First-principles data

PBEsol+DMFT at 600 K with a fixed double counting, paramagnetic gives CuRh4 in R-3m an energy gap from paramagnetic DMFT of 0.0 eV, a correlation-induced mass enhancement calculated with DMFT of 1.22, a DMFT-calculated electronic heat capacity coefficient per f.u. of 15.9 mJ/(mol K²), a largest equal-time local moment ⟨m_z²⟩^(1/2) from dynamical mean-field theory (DMFT) of 1.31 μB and a largest screened local moment along one axis from paramagnetic DMFT of 0.14 μB. As measured, Rh0.8Cu0.2 (alloy, Fm-3m) has a Sommerfeld coefficient of 2.7 mJ/(mol K²) (low-temperature heat capacity). r2SCAN+DMFT at 600 K with a fixed double counting, paramagnetic gives orthorhombic Mo2C an energy gap from paramagnetic DMFT of 0.0 eV, a correlation-induced mass enhancement calculated with DMFT of 1.11, a DMFT-calculated electronic heat capacity coefficient per f.u. of 3.9 mJ/(mol K²), a DMFT instantaneous local magnetic moment of 1.743 μB and a DMFT local moment m_loc on long timescales of 0.10 μB. Experiment gives Mo2C (Pbcn) a band gap of 0 eV (alpha-Mo2C, orthorhombic, a metal, no gap) and a Sommerfeld coefficient of 6.81 mJ/(mol K²) (alpha-Mo2C, orthorhombic, polycrystal, nominal composition Mo0.65C0.35, calorimetry). PBEsol+DMFT at 600 K with a fixed double counting, paramagnetic gives CoSi in P21/c an energy gap from paramagnetic DMFT of 0.0 eV, a correlation-induced mass enhancement calculated with DMFT of 1.30, a DMFT-calculated electronic heat capacity coefficient per f.u. of 1.6 mJ/(mol K²), a largest equal-time local moment ⟨m_z²⟩^(1/2) from dynamical mean-field theory (DMFT) of 1.32 μB and a largest screened local moment along one axis from paramagnetic DMFT of 0.08 μB. In the lab, CoSi (P213) shows a Sommerfeld coefficient of 1.3 mJ/(mol K²). r2SCAN+DMFT at 600 K with a fixed double counting, paramagnetic predicts that C49 TiSi2 in Cmcm has an energy gap from paramagnetic DMFT of 0.0 eV, a correlation-induced mass enhancement calculated with DMFT of 1.10, a DMFT-calculated electronic heat capacity coefficient per f.u. of 1.7 mJ/(mol K²), a largest equal-time local moment ⟨m_z²⟩^(1/2) from dynamical mean-field theory (DMFT) of 1.62 μB and a largest screened local moment along one axis from paramagnetic DMFT of 0.10 μB. Experiment gives TiSi2 (Cmcm) a band gap of 0 eV (C49, metallic, no gap). Experiment gives TiSi2 (Fddd) a Sommerfeld coefficient of 3.36 mJ/(mol K²) (from 1.6 to 22 K, from the heat capacity, on a single crystal). PBEsol+DMFT at 600 K with a fixed double counting, paramagnetic predicts that NiSc3C4 in Immm has an energy gap from paramagnetic DMFT of 0.0 eV, a correlation-induced mass enhancement calculated with DMFT of 1.08, a DMFT-calculated electronic heat capacity coefficient per f.u. of 5.3 mJ/(mol K²), a largest equal-time local moment ⟨m_z²⟩^(1/2) from dynamical mean-field theory (DMFT) of 1.09 μB and a largest screened local moment along one axis from paramagnetic DMFT of 0.05 μB. As measured, NiSc3C4 (Immm) has a band gap of 0 eV (a metal, no gap) and a Sommerfeld coefficient of 7.704 mJ/(mol K²) (specific heat). PBEsol+DMFT at 600 K with a fixed double counting, paramagnetic predicts that AlB2-type CrB2 has an energy gap from paramagnetic DMFT of 0.0 eV, a correlation-induced mass enhancement calculated with DMFT of 3.02, a DMFT-calculated electronic heat capacity coefficient per f.u. of 20.9 mJ/(mol K²), a largest equal-time local moment ⟨m_z²⟩^(1/2) from dynamical mean-field theory (DMFT) of 2.21 μB and a largest screened local moment along one axis from paramagnetic DMFT of 1.17 μB. Experiment gives it a band gap of 0 eV (a metal, no gap) and a Sommerfeld coefficient of 13.59 mJ/(mol K²). PBEsol+DMFT at 600 K with a fixed double counting, paramagnetic predicts that nickelphosphide (Ni3P) has an energy gap from paramagnetic DMFT of 0.0 eV, a correlation-induced mass enhancement calculated with DMFT of 1.41, a DMFT-calculated electronic heat capacity coefficient per f.u. of 7.3 mJ/(mol K²), a largest equal-time local moment ⟨m_z²⟩^(1/2) from dynamical mean-field theory (DMFT) of 1.00 μB and a largest screened local moment along one axis from paramagnetic DMFT of 0.10 μB. In experiments on it, the band gap is 0 eV (a metal, no gap) and the Sommerfeld coefficient is 5.76 mJ/(mol K²) (single crystal). r2SCAN+DMFT at 600 K with a fixed double counting, paramagnetic gives Nb2SnC MAX phase in P63/mmc an energy gap from paramagnetic DMFT of 0.0 eV, a correlation-induced mass enhancement calculated with DMFT of 1.07, a DMFT-calculated electronic heat capacity coefficient per f.u. of 3.8 mJ/(mol K²), a DMFT instantaneous local magnetic moment of 1.679 μB and a DMFT local moment m_loc on long timescales of 0.03 μB. Experiment gives it a band gap of 0 eV (a metal, no gap) and a Sommerfeld coefficient of 5.72 mJ/(mol K²) (MAX phase, low-temperature heat capacity). PBEsol+DMFT at 600 K with a fixed double counting, paramagnetic gives VTi in Pm-3m (double counting: fixed, bands: pbesol, kelvin: 600) an energy gap from paramagnetic DMFT of 0.0 eV, a correlation-induced mass enhancement calculated with DMFT of 2.05, a DMFT-calculated electronic heat capacity coefficient per f.u. of 26.1 mJ/(mol K²), a largest screened local moment along one axis from paramagnetic DMFT of 1.42 μB and a largest equal-time local moment ⟨m_z²⟩^(1/2) from dynamical mean-field theory (DMFT) of 2.34 μB. When V0.5Ti0.5 (alloy, bcc, Im-3m) is measured, the Sommerfeld coefficient is 10.8 mJ/(mol K²) (normal state). r2SCAN+DMFT at 600 K with a fixed double counting, paramagnetic gives beta-NiS an energy gap from paramagnetic DMFT of 0.0 eV, a correlation-induced mass enhancement calculated with DMFT of 1.30, a DMFT-calculated electronic heat capacity coefficient per f.u. of 2.9 mJ/(mol K²), a DMFT instantaneous local magnetic moment of 1.058 μB and a DMFT local moment m_loc on long timescales of 0.09 μB. As measured, NiS (NiAs type, P63/mmc) has a Sommerfeld coefficient of 6 mJ/(mol K²) (approximate, metallic high-temperature or high-pressure phase). As measured, NiS (hexagonal NiAs-type, low-temperature phase, P63/mmc) has a band gap of 0.15 eV (single crystal, optical reflectivity). PBEsol+DMFT at 600 K with a fixed double counting, paramagnetic predicts that pyrite-type NiSe2 in Pa-3 (double counting: fixed, bands: pbesol, kelvin: 600) has an energy gap from paramagnetic DMFT of 0.0 eV, a correlation-induced mass enhancement calculated with DMFT of 1.61, a DMFT-calculated electronic heat capacity coefficient per f.u. of 8.7 mJ/(mol K²), a largest screened local moment along one axis from paramagnetic DMFT of 0.33 μB and a largest equal-time local moment ⟨m_z²⟩^(1/2) from dynamical mean-field theory (DMFT) of 1.09 μB. Experimentally, NiSe2 (Pa-3) has a Sommerfeld coefficient of 8.49 mJ/(mol K²) (by heat capacity). PBEsol+DMFT at 600 K with a fixed double counting, paramagnetic gives rock-salt NbN an energy gap from paramagnetic DMFT of 0.0 eV, a correlation-induced mass enhancement calculated with DMFT of 1.12, a DMFT-calculated electronic heat capacity coefficient per f.u. of 2.4 mJ/(mol K²), a largest equal-time local moment ⟨m_z²⟩^(1/2) from dynamical mean-field theory (DMFT) of 1.60 μB and a largest screened local moment along one axis from paramagnetic DMFT of 0.09 μB. Experiment gives NbN (Fm-3m) a band gap of 0 eV (δ, cubic, a metal, no gap). Experiment gives NbN (phase not stated) a Sommerfeld coefficient of 2.6 mJ/(mol K²) (low-temperature specific heat).